Simulation summary

Formula	Symmetry	System	experimental value	Method	Theoretical energy gap [eV]
Rb5PTe	P4/mmm	-	-	HSE06	0.7
SnSi3	Imm2, #44	uniaxial strain ε = +0.8% along [001]	-	M08-HX	2.6
ZrGe0.5Si0.5O4	I4_1/a, #88	random substitutional alloy	-	HSE06	5.9
B20 RuGe	-	uniaxial strain ε = +1% along [110]	unstrained RuGe (B20 cubic, P213): band gap 0.15 eV (ceramic, electrical resistivity)	HSE06	0.6
Fr2RbAlCl6	Fm-3m, #225	-	-	HSE06	6.1
YSc4AlN6	P-3m1	-	-	HSE06	1.0
KIF4	I4/mcm, #140	-	-	HSE06	4.5
Mo2Ru3	I4/mmm, #139	-	-	HSE06	0.0
LaAuCuGa2	P4/nmm	(110) surface, 4.3 Å film	-	HSE06	0.0
Cs2SO4	Pnma	-	-	GW (G0W0 from r2SCAN)	8.6
ScAl3N4	Amm2	-	-	HSE06	4.2
AuCuGa2Te2Se2	C2	-	-	HSE06	0.4
Al2CrO5	C2/c	-	-	r2SCAN+U	0.6
EuAl2Cl8	P2/c, #13	-	-	HSE06	4.0
Nb4Cu3	P6/mmm, #191	-	-	r2SCAN	0.0
Si7C	Amm2, #38	(010)-plane biaxial strain: -1%	-	HSE06	0.0